DFT results

compound & space group & case & theory & remark & result & experimental value \\
\hline
Sr$_{2}$TaO$_{4}$ & I4/mmm & under 2 GPa & MACE-MPA-0 (machine-learned potential) & - & V/N 14.6 Å³ per atom & - \\
MgNi$_{2}$F$_{6}$ & P$\bar{3}$1m & - & r²SCAN+U & - & in-plane (ab) hole effective mass 20 m0 & - \\
Mg$_{14}$ZnIn & P4/mmm & - & r2SCAN meta-GGA & - & reflectance (λ = 450 nm) 90 %; reflectance (λ = 550 nm) 90 %; reflectance (λ = 633 nm) 90 %; reflectance (λ = 650 nm) 90 % & - \\
La$_{2}$Ni$_{3}$ZnSi$_{4}$ & P$\bar{4}$m2 & - & r2SCAN meta-GGA & - & interband contribution to ε$_{2}$ at 3 eV 13; interband contribution to ε$_{2}$ at 5 eV 12 & - \\
ZrTiTe$_{4}$ & P2/m & [001] axis strained uniaxially by -2% & r²SCAN+D3(BJ) & doubtful & electronic density of states near the Fermi level (within about 0.2 eV) 0.300 states/eV per atom & - \\
Hg$_{2}$Cd$_{3}$S$_{2}$Te$_{3}$ & Imm2 & using the Hg$_{2}$Zn$_{3}$S$_{2}$Te$_{3}$ cell parameters & DFT (PBEsol) & - & minimum optical phonon frequency ω$_{min}$ at the Γ point (imaginary modes negative) -28.17 cm⁻¹ & - \\
MgO2 & Pa-3 & -4.5% biaxial strain in the (001) plane, other dimensions held & r2SCAN meta-GGA & - & minimum optical phonon frequency ω$_{min}$ at the Γ point (imaginary modes negative) 215.6 cm⁻¹ & - \\
SrCoRuO$_{5}$ & P2$_{1}$/c & - & r²SCAN+U & - & shear elastic modulus 50 GPa; Young's modulus E 129 GPa & - \\
BiSn$_{4}$TeSe$_{2}$ & P2/m & - & r²SCAN+rVV10 & - & mean Bader basin volume V$_{Bader}$ of Bi 34.6 Å³; mean Bader basin volume V$_{Bader}$ of Sn 24.9 Å³; mean Bader basin volume V$_{Bader}$ of Te 36.1 Å³; mean Bader basin volume V$_{Bader}$ of Se 29.8 Å³ & - \\
TlMn3S6 & P-3m1 & - & r²SCAN+rVV10 & - & interband contribution to ε$_{2}$ at 3 eV 11; interband contribution to ε$_{2}$ at 5 eV 6.3 & - \\
Mn$_{2}$Fe$_{5}$Al & I4/mmm & - & r²SCAN+SOC & - & spin magnetization 1.45 T & - \\
Y$_{5}$Ir$_{2}$In & I4/mcm & - & r2SCAN meta-GGA & - & mean Bader basin volume V$_{Bader}$ of Y 18.6 Å³; mean Bader basin volume V$_{Bader}$ of Ir 33.7 Å³; mean Bader basin volume V$_{Bader}$ of In 44.7 Å³ & - \\
ZnInGaO4 & R3m & - & HSE06 hybrid DFT & - & calculated band gap E$_{g}$ 2.99 eV & ZnInGaO4 (R-3m): band gap = 3.27 eV (powder, optical gap) \\
Sr$_{6}$Cr$_{2}$RuO$_{12}$ & P$\bar{1}$ & - & r²SCAN+U & - & depth of the other spin channel's band edge below the valence band maximum 0.48 eV; width of the fully spin-polarized energy window above the CBM 2.06 eV & - \\
Si$_{4}$CN$_{3}$ & Cmmm & - & DFT (PBEsol) & - & formation energy per atom 0.16 eV atom⁻¹ & - \\
tetragonal YBa$_{2}$Cu$_{3}$O$_{6}$ & P4/mmm & - & mBEEF & doubtful: it includes the strain energy of another functional's geometry & formation energy per atom -2.13 eV atom⁻¹ & - \\